Ti₂CCl₂/ML WSi₂N₄ junction
functional: r²SCAN+rVV10 with HSE06 band edges
remark: this method failed a lab check: a barrier's change between two contacts, against spectra
n-type Schottky barrier: 2.00 eV
p-type Schottky barrier: 0.698 eV

monoclinic intermetallic Sr₈Mg₂Ga (space group C2/m, monoclinic)
functional: r2SCAN
shear modulus of elasticity: 8.9 GPa
elastic modulus (E): 22.5 GPa
Poisson's ratio: 0.27
density: 2.83 g/cm3
incompressibility K: 16.1 GPa
elastic anisotropy (universal index): 0.84

rhombohedral calcium bismuth oxide CaBi₃O₆ (space group R-3, rhombohedral)
functional: r²SCAN with spin–orbit coupling
remark: The undoped crystal's own electrons and holes change the coefficient by 10 μV/K or more up to 10²¹ per cm³ at 300 K, up to 10²¹ at 600 K and up to 10²¹ at 900 K, and the second set's often at heavier doping and lower temperature too. Those values hang on the overlap, and on giving electrons and holes the same relaxation time. r2SCAN can close a real gap. HSE06 gives these bands no gap
S_undoped(300 K): 10 μV/K
S_undoped(600 K): 16 μV/K
S_undoped(900 K): 20 μV/K

marcasite-type FeSe₂ (space group Pnnm, orthorhombic)
functional: revTPSS
calculated smallest valence-to-conduction band separation at the same k-point: 1.06 eV

tetragonal strontium magnesium platinum silicide Sr₂MgPt₄Si₃ (space group P-4m2, tetragonal)
functional: r2SCAN
reflectivity at 450 nm: 50 %
reflectivity at 550 nm: 51 %
reflectivity at 633 nm: 58 %
reflectivity at 650 nm: 59 %

V6PdSi (space group Pm-3)
functional: r2SCAN
V 3d electron count per atom (filled states): 4.0
occupied V 3d band center relative to the Fermi level: -1.65 eV
Pd 4d electron count per atom (filled states): 9.0
occupied Pd 4d band center relative to the Fermi level: -4.59 eV
Si 3p electron count per atom (filled states): 3.2
occupied Si 3p band center relative to the Fermi level: -3.81 eV

monoclinic AsSe₂ (space group C2/m, monoclinic)
functional: r²SCAN+rVV10
average Bader volume of As: 18.9 Å3
average Bader volume of Se: 28.9 Å3

monoclinic Ag₅Br₄F₂ (space group C2/m, monoclinic)
functional: r²SCAN+rVV10
bare Drude plasma energy: 1.51 eV
smallest principal Drude plasma energy ħω_p: 0.74 eV
ħω of the lowest plasmon: 1.61 eV
above-plasmon transparency window width: 0.00 eV
solar absorptance αs (opaque): 81 %
visible light transmittance of a 10 nm film: 93 %

tetragonal Fr₂AsCl₅ (space group I4mm, tetragonal), (001) biaxial strain, ε = +1.5%
functional: LDA+SOC
calculated minimum direct energy gap: 3.306 eV

monoclinic intermetallic Ta₅Mo₂ (space group C2/m, monoclinic)
functional: r2SCAN
volume-specific absorption cross-section σ_abs/V of a small sphere in H₂O (400–700 nm): 12 μm²/μm³
volume-specific absorption cross-section σ_abs/V of a small sphere in H₂O (700–1350 nm): 4.8 μm²/μm³

tetragonal intermetallic Fe₈Ir (space group I4/mmm, tetragonal)
functional: PBEsol
majority-spin plasma energy: 4.4 eV
majority-spin electronic density of states N_↑(EF): 0.63 per eV per atom
electron-phonon coupling strength in the majority-spin channel: 0.27
λtr (majority spin): 0.30
ħω_p (minority spin): 3.2 eV
minority-spin density of states at the Fermi level: 0.29 per eV per atom

Co2B (space group I4/mcm), -1.2% biaxial strain in the (001) plane
functional: HSE06
DOS within ~0.2 eV of EF: 0.188 states/eV per atom
spin polarisation in the vicinity of the Fermi level: -21.44 %
highest spin magnetic moment among all atomic sites: 1.626 Bohr magnetons
experimental value: unstrained Co2B (tetragonal CuAl2-type, I4/mcm): ordered moment = 0.8 μB (for Co)

La3Ta2As2N4 (space group I4/mmm)
functional: r2SCAN
ε2 at 3 eV excluding the intraband (Drude) term: 10
ε2 at 5 eV excluding the intraband (Drude) term: 7.7

rhombohedral intermetallic BaY₂Mg₉ (space group R-3m, rhombohedral)
functional: r2SCAN
total magnetic moment per atom: 0.04 Bohr magnetons per atom

cubic intermetallic CaTl₃ (space group Pm-3m, cubic)
functional: r2SCAN
DOS within ~0.4 eV of EF: 0.508 states/eV per atom

cubic TiN(100)/cubic LiBr(100) junction
functional: r²SCAN+rVV10
remark: this method failed a lab check: work of separation
interface separation energy: 0.375 J/m²

tetragonal intermetallic Ta₂V (space group P4/mmm, tetragonal)
functional: HISS
DOS within ~0.4 eV of EF: 1.004 states/eV per atom

monoclinic palladium bismuth antimonide Pd₅Bi₂Sb₂ (space group C2/m, monoclinic)
functional: r2SCAN
volume-specific absorption cross-section σ_abs/V of a small sphere in H₂O (400–700 nm): 16 μm²/μm³
volume-specific absorption cross-section σ_abs/V of a small sphere in H₂O (700–1350 nm): 4.4 μm²/μm³

hexagonal yttrium palladium silicide YPdSi (space group P6₃/mmc, hexagonal)
functional: r2SCAN
remark: doubtful: it relaxed to a cell whose proportions differ from the given one's by over 8%
DOS within ~0.2 eV of EF: 0.747 states/eV per atom
Voigt–Reuss–Hill shear modulus: 39.65 GPa
Young's modulus E in the Hill approximation: 105.9 GPa
second-order elastic constant C11: 194.9 GPa
second-order elastic constant C12: 114.1 GPa
second-order elastic constant C13: 80.35 GPa

KSe3 (space group C2)
functional: r²SCAN+rVV10
band gap pressure coefficient: -300 meV/GPa
calculated band gap volume deformation potential: 3.67 eV
calculated hydrostatic deformation potential of the lowest direct gap (dE/d ln V): 4.01 eV
incompressibility K: 12.3 GPa

hexagonal intermetallic LiRu₇Rh₄ (space group P-6m2, hexagonal)
functional: PBEsol
total magnetic moment per atom: 0.00 Bohr magnetons per atom

tetragonal intermetallic Ag₄Au₄In (space group I4/mmm, tetragonal)
functional: r2SCAN
ε2 at 0.5 eV excluding the intraband (Drude) term: 103
ε2 at 0.75 eV excluding the intraband (Drude) term: 54
ε2 at 1 eV excluding the intraband (Drude) term: 26
ε2 at 1.25 eV excluding the intraband (Drude) term: 13
ε2 at 1.5 eV excluding the intraband (Drude) term: 7.4
ε2 at 2 eV excluding the intraband (Drude) term: 4.2

rhombohedral ordered GaP₀.₈As₀.₂ (space group R3m, rhombohedral), fixed Ga₅P₄Sb cell
functional: HISS
calculated bandgap energy: 2.33 eV
experimental value: unstrained GaP0.8As0.2 (alloy, F-43m): band gap = 2.06 eV (polycrystal, indirect, photovoltaic and luminescence)

monoclinic RbSbS₃ (space group P2₁, monoclinic), V_Sb× center
functional: r²SCAN+rVV10
vacancy-induced change in total magnetic moment: 1 Bohr magnetons

orthorhombic GaOCl (space group Pmmn, orthorhombic), T/K = 600
functional: r²SCAN+rVV10
κph ∥ a: 6.8 W/mK

tetragonal zirconium platinum antimonide Zr₃Pt₄Sb₄ (space group I-42m, tetragonal)
functional: r2SCAN
vibrational free energy F_vib at T = 50 K: 26 meV per atom
vibrational free energy F_vib at T = 100 K: 22 meV per atom
vibrational free energy F_vib at T = 200 K: 0.0 meV per atom
vibrational free energy F_vib at T = 298 K: -32 meV per atom
vibrational free energy F_vib at T = 600 K: -176 meV per atom
vibrational free energy F_vib at T = 1000 K: -427 meV per atom

tetragonal Ti₅Si₄(101)/tetragonal Ba₂HfS₄(001) Schottky contact, fit 2
functional: r²SCAN+rVV10 with HSE06 band edges
remark: this method failed a lab check: a barrier's change between two metals on one substrate
n-type Schottky barrier: -1.07 eV
p-type Schottky barrier: 2.70 eV

Ru₀.₅Ag₀.₅ (space group P6₃/mmc, hexagonal), random alloy
functional: r2SCAN
formation energy: 0.48 eV/atom

hexagonal intermetallic SrIr₅ (space group P6/mmm, hexagonal)
functional: PET-OMat-S (machine-learned potential)
minimum optical phonon frequency ω_min at the Γ point (imaginary modes negative): -45.78 cm^-1

tetragonal yttrium platinum silicide Y₂Pt₅Si₂ (space group P4/mmm, tetragonal)
functional: r2SCAN
formation energy: -1.17 eV/atom

hexagonal lanthanum zinc aluminum sulfide La₃ZnAlS₇ (space group P6₃, hexagonal), holes
functional: r²SCAN with spin–orbit coupling
thermopower S with 1e+18 carriers/cm³ at 600 K: 661 μV/K
thermopower S with 1e+19 carriers/cm³ at 600 K: 464 μV/K
thermopower S with 1e+20 carriers/cm³ at 600 K: 271 μV/K
thermopower S with 1e+21 carriers/cm³ at 600 K: 106 μV/K

3R-MoS2 (space group R3m), at 600 K
functional: r²SCAN+rVV10
median phonon MFP for thermal transport: 67 nm
median heat-carrier speed: 3.8 km/s
median relaxation time τ of the heat carriers: 14 ps